{"formula": "HgTl2SnS4 (tetragonal, I-42m, 16 atoms per cell)", "source": "measured", "cell volume V": "413.8 Å³, or 25.86 Å³ per atom"}
{"formula": "Cu9Fe9S16 (mooihoekite, tetragonal, P-42m, 34 atoms per cell)", "source": "measured", "cell volume V": "603.1 Å³, or 17.74 Å³ per atom"}
{"formula": "Rb2Ba3P4O14 (P212121, Z = 4, 173 K, diffraction)", "source": "measured", "cell volume V": "1552 Å³, or 16.86 Å³ per atom"}
{"formula": "K2U2MoO10 (P21/c, Z = 4, diffraction)", "source": "measured", "cell volume V": "1022 Å³, or 17.03 Å³ per atom"}
{"formula": "K2UO4 (K2MgF4 type, I4/mmm, Z = 2)", "source": "measured", "cell volume V": "246.2 Å³, or 17.58 Å³ per atom"}
{"formula": "AgCl (sodium chloride structure, Fm-3m, 8 atoms per cell)", "source": "measured", "cell volume V": "170.7 Å³, or 21.33 Å³ per atom"}
{"formula": "Y4BBr6 (C2/c, 88 atoms per cell, diffraction)", "source": "measured", "cell volume V": "2437 Å³, or 27.70 Å³ per atom"}
{"formula": "AlCuS2 (I-42d, 16 atoms per cell, diffraction)", "source": "measured", "cell volume V": "297.1 Å³, or 18.57 Å³ per atom"}
{"formula": "LuAl3Pb2O8 (Pn-3m, 56 atoms per cell, diffraction)", "source": "measured", "cell volume V": "817 Å³, or 14.59 Å³ per atom"}
{"formula": "V3Si (A15, Pm-3n, Z = 2)", "source": "measured", "cell volume V": "105.6 Å³, or 13.20 Å³ per atom"}
{"formula": "LaMg (Pm-3m, 2 atoms per cell, diffraction)", "source": "measured", "cell volume V": "62.33 Å³, or 31.17 Å³ per atom"}
{"formula": "V4O7 (P-1, Z = 2, diffraction)", "source": "measured", "cell volume V": "220.9 Å³, or 10.04 Å³ per atom"}
{"formula": "HfSnPd (F-43m, Z = 4, diffraction)", "source": "measured", "cell volume V": "249.9 Å³, or 20.83 Å³ per atom"}
{"formula": "TaFe2 (MgZn2 type (C14), P63/mmc, Z = 4)", "source": "measured", "cell volume V": "161 Å³, or 13.42 Å³ per atom"}
{"formula": "H6C6NCl (Pnma, Z = 4, 120 K, diffraction)", "source": "measured", "cell volume V": "571.7 Å³, or 10.21 Å³ per atom"}
{"formula": "TiC (fcc (rock-salt), Fm-3m, Z = 4)", "source": "measured", "cell volume V": "80.9 Å³, or 10.11 Å³ per atom"}
{"formula": "HfSn2 (P6422, Z = 3, polycrystal, powder X-ray diffraction)", "source": "measured", "cell volume V": "198.1 Å³, or 22.01 Å³ per atom"}
{"formula": "RbNbO3 (orthorhombic perovskite, Amm2, 10 atoms per cell, single crystal, 293 K, single-crystal XRD)", "source": "measured", "cell volume V": "136.4 Å³, or 13.64 Å³ per atom"}
{"formula": "H4C5O2 (Pna21, 44 atoms per cell, 150 K, diffraction)", "source": "measured", "cell volume V": "441.8 Å³, or 10.04 Å³ per atom"}
{"formula": "Yb4Ru7Sb6 (Im-3m, 34 atoms per cell, single crystal, single-crystal X-ray diffraction)", "source": "measured", "cell volume V": "645.2 Å³, or 18.98 Å³ per atom"}
{"formula": "HfW2 (Fd-3m, Z = 8, diffraction)", "source": "measured", "cell volume V": "438.8 Å³, or 18.28 Å³ per atom"}
{"formula": "C10H11ClN2O4 (P1, Z = 1, 118 K, diffraction)", "source": "measured", "cell volume V": "276.4 Å³, or 9.87 Å³ per atom"}
{"formula": "PaCl4 (I41/amd, Z = 4)", "source": "measured", "cell volume V": "524.8 Å³, or 26.24 Å³ per atom"}
{"formula": "BaTe3O7 (P21/c, Z = 4, 293 K, diffraction)", "source": "measured", "cell volume V": "722.2 Å³, or 16.41 Å³ per atom"}